The measured ionization energy of V is 6.75 eV. For B, the ionization energy is 8.30 eV. Tables give the ionization energy of Th as 6.31 eV. The measured ionization energy of Am is 5.97 eV. The ionization energy of Tb is 5.86 eV. Mg has an ionization energy of 7.65 eV. Se's ionization energy is 9.75 eV. The ionization energy of Be is 9.32 eV. At's ionization energy is 9.32 eV. Sr has an ionization energy of 5.69 eV.